First-principles data

Q: What does r2SCAN+U give for In2V2O7 in Cm?
A: The number of electrons in occupied 5s states per In atom is 0.5, the centre of gravity of the occupied In 5s states with respect to the top of the valence band is -6.97 eV, the number of electrons in occupied 5p states per In atom is 0.7, the centre of gravity of the occupied In 5p states with respect to the top of the valence band is -5.40 eV, the number of electrons in occupied 3d states per V atom is 3.0 and the centre of gravity of the occupied V 3d states with respect to the top of the valence band is -4.02 eV.

Task: estimate the r2SCAN+rVV10 result for SnBiSb in P3m1.
Answer: ρλ figure of merit along the worst transport axis 8.17 ×10⁻¹⁶ Ω m²

Task: estimate the r2SCAN result for Zr2Se3 in Cc.
Answer: modulus of rigidity (G) 43.4 GPa, Young's modulus E 108 GPa, Poisson ratio (ν) 0.24, D_calc 5.95 g cm⁻³, bulk modulus under hydrostatic loading 69.2 GPa and Ranganathan–Ostoja-Starzewski anisotropy index 0.13

Q: What does r2SCAN with spin–orbit coupling give for mobile electrons in barium hexafluorostannate in R-3?
A: The maximum power factor per unit relaxation time (PF/τ) at 300 K is 3.3 ×10¹⁰ W/(m K² s), the maximum power factor per unit relaxation time (PF/τ) at 600 K is 8.9 ×10¹⁰ W/(m K² s) and the maximum power factor per unit relaxation time (PF/τ) at 900 K is 15 ×10¹⁰ W/(m K² s).

Task: estimate the r2SCAN+rVV10 result for AlCr2Te4 in Fd-3m.
Answer: saturation magnetization 0.43 T and DOS spin polarization at EF 90 %

Q: What does r2SCAN give for Y3GaC in Pm-3m?
A: The number of electrons in occupied 4d states per Y atom is 1.9, the number of electrons in occupied 4s states per Ga atom is 1.2, the occupied Ga 4s band centre relative to EF is -5.58 eV, the number of electrons in occupied 4p states per Ga atom is 2.7, the occupied Ga 4p band centre relative to EF is -1.03 eV and the number of electrons in occupied 2p states per C atom is 3.4.

Task: estimate the r2SCAN result for BaB2Se6 in Cmce (temp. 300 K).
Answer: lattice thermal conductivity (kL) 0.47 W m⁻¹ K⁻¹, isotope-pure lattice thermal conductivity (LTC) 0.49 W m⁻¹ K⁻¹, phonon thermal conductivity κph in grains of size 100 nm 0.45 W m⁻¹ K⁻¹, phonon thermal diffusivity 0.34 mm²/s, volumetric heat capacity at constant volume 1.39 MJ/(m³ K) and Cv-weighted anharmonic phonon linewidth as % of frequency 7.1

Q: What does PBE0 give for a Ta-on-Zr substitution (TaZr) in m-zirconium dioxide?
A: The (+1/0) thermodynamic transition level above the valence band edge is 4.96 eV.

Q: What does r2SCAN+rVV10 with HSE06 band edges give for a Sb-on-Sn substitution (SbSn) in MgCdSn2As4 in I-4 (Wyckoff position 2d (0, 0.5, 0.75), growth conditions most favorable for the defect)?
A: The formation energy at the VBM for charge state +1 is 0.12 eV and the formation energy at the VBM for charge state 0 is 0.96 eV.

Task: estimate the r2SCAN+rVV10 result for Li2HgSnSe4 in Pmn21.
Answer: volume per atom 26 Å³/atom

Task: estimate the r2SCAN+U result for La3Mn4CmO12 in Pm.
Answer: net magnetic moment 9 μB per formula unit, saturation magnetization 0.43 T and DOS spin polarization at EF 100 %

Q: What does r2SCAN+rVV10 give for CsDyCdTe3 in Cmcm (remark: 4f levels left out)?
A: The calculated minimum direct band gap is 1.88 eV, the calculated band gap with SOC is 1.57 eV and the calculated Eg^dir (with SOC) is 1.63 eV.

Task: estimate the PBEsol result for Co5Ir in P4/mmm.
Answer: net magnetization 1.3 Bohr magnetons per atom

Q: What does PBEsol give for LaRh2Zn3 in P6/mmm?
A: The volume per atom is 17 Å³/atom.

Q: What does r2SCAN+rVV10 give for Al6(C3H8N6)F20·2H2O in Fmm2?
A: The net magnetization is 0.0 Bohr magnetons per atom.

Q: What does r2SCAN give for titanium orthosilicate in I41/a (remark: doubtful)?
A: The CBM effective mass is 3.52 m_e.

Q: What does HSE06 give for Ba2Mn4Pb3Ge in Amm2 (remark: not the ground state)?
A: The net magnetization is 1.8 Bohr magnetons per atom.

Q: What does HSE06 with spin–orbit coupling give for mobile electrons in Y3PO3 in C2/m?
A: The absolute Seebeck coefficient S(T = 900 K) at doping level N = 1e+18 cm⁻³ is -806 μV K⁻¹, the absolute Seebeck coefficient S(T = 900 K) at doping level N = 1e+19 cm⁻³ is -608 μV K⁻¹, the absolute Seebeck coefficient S(T = 900 K) at doping level N = 1e+20 cm⁻³ is -410 μV K⁻¹ and the absolute Seebeck coefficient S(T = 900 K) at doping level N = 1e+21 cm⁻³ is -213 μV K⁻¹.

Task: estimate the r2SCAN result for HfTi3As2P2 in P3m1.
Answer: Ti–P nearest-neighbor distance 2.45 angstrom, Hf–P nearest-neighbor distance 2.55 angstrom and Ti–As nearest-neighbor distance 2.64 angstrom

Q: What does LDA give for Mg2SrS3 in P-3m1?
A: The lowest ω_opt(Γ) (< 0 if imaginary) is 108.5 cm-1, the relative permittivity εr (electronic contribution, averaged over directions) is 5.567, the directionally averaged long-wavelength refractive index is 2.360 and the signed birefringence (nε − nω) is 0.031.

Q: What does HSE06+D3 give for BaMgTe2 in I-42d?
A: The net magnetization is 0.0 Bohr magnetons per atom.

Task: estimate the r2SCAN+rVV10 shifted to the HSE06 gap result for C18H26Mo4N6O14 in P-1.
Answer: refractive index for 589 nm light polarised at an angle of 28° to the a-axis 1.83, refractive index at 589 nm in a direction 39° from the b axis 1.90 and RI at 589 nm (31° from the c axis) 1.99

Task: estimate the r2SCAN result for Ca2RhPdSn4 in Amm2.
Answer: Bader partial charge averaged over Ca sites 1.38 e, Bader partial charge averaged over Rh sites -1.14 e, Bader partial charge averaged over Pd sites -1.05 e and Bader partial charge averaged over Sn sites -0.14 e

Q: What does r2SCAN+U give for Rb3Mn2Cl2F5 in I4/mmm?
A: The n-type DOS effective mass is 0.48 m_e, the conduction band effective density of states Nc at 300 K is 8.3e+18 per cm³, the separation between the lowest conduction band and the next one of the same spin is 0.72 eV, the hole mass is 15 m_e, the valence-band density-of-states effective mass is 14 m_e and the valence-band effective DOS at 300 K is 1.3e+21 per cm³.

Task: estimate the HSE06 with spin–orbit coupling result for BaCa4Te5 in C2/m.
Answer: σ/τ (undoped, 900 K) 4.4e-05 ×10¹⁸ per Ω m s

Q: What does r2SCAN+rVV10 give for Y5Sn2Sb2 in Cmce?
A: The bulk modulus K is 66 GPa.

Q: What does r2SCAN+rVV10 with HSE06 band edges give for a Cl-site vacancy (VCl) in scandium oxychloride in Pmmn (remark: further charges may be stable)?
A: The emission FWHM at 300 K for hole capture in charge state 0 is 0.62 eV.

Task: estimate the DD-RSH-CAM result for a Ge-on-Ta substitution (GeTa) in tantalum(V) nitride in Cmcm (8f site, fractional coordinates 0, 0.13, 0.56).
Answer: (+3/+2) thermodynamic transition level above the valence band edge 1.03 eV and (+3/+2) thermodynamic transition level below the conduction band edge 1.33 eV

Task: estimate the r2SCAN+rVV10 result for C36H30As2N2O4Pd in P-1.
Answer: hole band mass in a direction inclined at 19° to [001] 17 m_e and hole mass along an axis tilted 14° from [111] 32 m_e

Task: estimate the LDA result for V2Ta in P-3m1.
Answer: volume per atom 14 Å³/atom
Experiment gives V2Ta (Fd-3m) a volume of 15.29 Å³/atom (diffraction).

Task: estimate the r2SCAN result for zavaritskite (bismuth oxyfluoride) in P4/nmm.
Answer: bulk modulus K 101 GPa

Task: estimate the r2SCAN+rVV10 result for AgReBr6 in R-3.
Answer: saturation magnetization 0.11 T and DOS spin polarization at EF 100 %